According to r2SCAN, amorphous W50B40Si10 (remark: a learned potential made the glass; not converged) has a 300 K thermopower of -0.5 uV/K. According to r2SCAN+U, Er-211 (BaEr2CuO5) has a ⟨V_Bader⟩(Ba) of 22.3 Å^3, a ⟨V_Bader⟩(Er) of 12.2 Å^3, a ⟨V_Bader⟩(Cu) of 9.6 Å^3 and a ⟨V_Bader⟩(O) of 12.7 Å^3. According to r2SCAN, YPt2CuSi2 [P-3m1] has a G of 28.8 GPa, a Young's modulus of 81.1 GPa, a negative ratio of transverse to axial strain of 0.41, a density of 10 g/cc, an incompressibility K of 142 GPa and an A^U of 15. At the r2SCAN level, Cs4PuF10 [I4/m] shows a modulus of the Pu atomic spin moment with SO coupling of 2.29 Bohr magnetons and a total spin magnetization with SOC of 1.87 μB per formula unit. At the r2SCAN+rVV10 level, β-Li3VO4 shows a mean atomic volume of 10.4 Å³ per atom. In experiments on Li3VO4 (Pmn21), the volume is 10.65 Å³/atom (diffraction). According to r2SCAN+U+rVV10, Tl2Ni(H2P2O7)2·2H2O [P-1] has a phonon free energy Fph(50 K) of 142 meV atom⁻¹, a phonon free energy Fph(100 K) of 140 meV atom⁻¹, a phonon free energy Fph(200 K) of 130 meV atom⁻¹, a phonon free energy Fph(298 K) of 116 meV atom⁻¹, a phonon free energy Fph(600 K) of 44 meV atom⁻¹ and a phonon free energy Fph(1000 K) of -95 meV atom⁻¹. At the r2SCAN with HSE06 band edges level, interstitial bismuth (Bi_i) in sillenite Bi12GeO20 (remark: further charges may be stable) shows a number of singly occupied orbitals in the +3 charge state of 0.00, a number of singly occupied orbitals in the +2 charge state of 1 and a number of singly occupied orbitals in the +1 charge state of 0.00. At the r2SCAN level, CdSb2O6 [P-31m] shows a cadmium 4d occupation number per atom of 10, a centre of gravity of the occupied Cd 4d states with respect to the top of the valence band of -5.56 eV, an antimony 5s occupation number per atom of 0.7, a centre of gravity of the occupied Sb 5s states with respect to the top of the valence band of -7.65 eV, an antimony 5p occupation number per atom of 1.1 and a centre of gravity of the occupied Sb 5p states with respect to the top of the valence band of -4.09 eV. At the HSE06 level, Gd2H4Se [R-3m] shows a theoretical VBM–CBM gap of 2.11 eV. At the rVV10 level, GdC2 [I4/mmm] shows a mean atomic volume of 14.8 Å³ per atom. At the r2SCAN level, MgGa2SiAs4 [I-42m] (at 300 K) shows a heat-carrier mean free path (median) of 230 nm, a median velocity of the phonons responsible for heat conduction of 2.6 km s⁻¹ and a median τ of heat-carrying phonons of 86 ps. According to LDA, Pt2Rh [P-3m1] has a N(E) within ~0.2 eV of EF of 1.769 states/eV per atom and a mean Fermi velocity ⟨vF⟩ of 3.802 10⁵ m/s. At the r2SCAN level, ScMgIrPt [P4mm] shows a mean net atomic charge of Sc from Bader analysis of 1.65 e, a mean net atomic charge of Mg from Bader analysis of 1.62 e, a mean net atomic charge of Ir from Bader analysis of -1.70 e and a mean net atomic charge of Pt from Bader analysis of -1.57 e. At the Boltzmann equation in PET-MAD, on a structure that the potential relaxed and DFT didn't, with Hf's mass set to 47.9 level, HfMo3O8 [P3m1] (temperature: 300, mass of: Hf, mass: 47.9) shows an orientationally averaged κph at T = 300 K from the BTE with a machine-learned force field and an artificial mass for one element of 14.27 W/mK, a largest eigenvalue of the κl tensor at 300 K (Peierls–Boltzmann equation, machine-learned force field, mass of one species rescaled) of 16.05 W/mK, a lattice thermal conductivity along the least conductive direction at 300 K (BTE, machine-learned potential, atomic mass of one element changed) of 10.72 W/mK, a MLIP-BTE phonon thermal conductivity anisotropy factor (highest/lowest direction) at 300 K with one element's atomic mass modified of 1.50, a MLIP-BTE mean phonon thermal conductivity κph at 300 K with no isotopic disorder and the atomic mass of one element replaced of 14.65 W/mK and a mean relative phonon linewidth at 300 K (BTE, machine-learning potential, one element's mass changed) of 1.15 %. At the r2SCAN level, Sr2Nb2O5N [P4/mmm] shows a volume-normalized absorption cross section of a small nanosphere in water (400–700 nm) of 2.3 μm²/μm³ and a volume-normalized absorption cross section of a small nanosphere in water (700–1350 nm) of 33 μm²/μm³. At the TASK level, NaC9H7O7 [P-1] (uniaxial [001] strain of -1.5%, laterally clamped) (remark: doubtful) shows a harmonic average of the effective mass of holes over crystal directions of 2.967 mₑ. According to r2SCAN with HSE06 band edges, a ZrIr3 contact on AlN(0001) (remark: this method failed its lab check) has an electron injection barrier of 2.96 eV and a hole injection barrier of 2.64 eV. At the r2SCAN+SOC level, positive charge carriers (holes) in Zr2ON2 [P1] shows a maximum PF/τ at 300 K of 7.8 ×10¹⁰ W/(m K² s), a maximum PF/τ at 600 K of 13 ×10¹⁰ W/(m K² s) and a maximum PF/τ at 900 K of 15 ×10¹⁰ W/(m K² s). At the r2SCAN level, LiCu2O3 [Pmmn] shows an imaginary part of the dielectric constant due to interband transitions at 3 eV of 9.6 and an imaginary part of the dielectric constant due to interband transitions at 5 eV of 1.6. According to r2SCAN+U+rVV10, Rb2CdVCl6 [Fm-3m] has a total magnetic moment per atom of 0.00 Bohr magnetons per atom. According to r2SCAN+U, the neutral oxygen vacancy (Vac_O) in Mg3VO4 [Cmmm] (Wyck. 4h, x/a = 0.24, y/b = 0, z/c = 0.5, O-rich chemical potentials) has a change in net magnetisation of 0.0 Bohr magnetons. According to PBEsol, HfZrTi2Si4 [Pm] has a ΔEf of -0.90 eV atom⁻¹. According to r2SCAN, Hf4RuIr3 [I4/mmm] has a Fermi-level density of states g(EF) in the presence of SOC of 0.49 per eV per atom and a cohesive energy with SOC of 7.11 eV atom⁻¹. At the r2SCAN+rVV10 with HSE06 band edges level, dysprosium on the sodium site (Dy_Na) in Na3DyCl6 [P2_1/c] (at (0.21, 0.09, 0.74) on a 4e lattice site) shows a zero-phonon line energy E_ZPL for capture of a hole by the defect with charge +1 of 4.91 eV, an average phonon energy for hole capture in charge state +1 of 22 meV and an Eem (radiative h⁺ capture, initial charge +1) of 3.38 eV.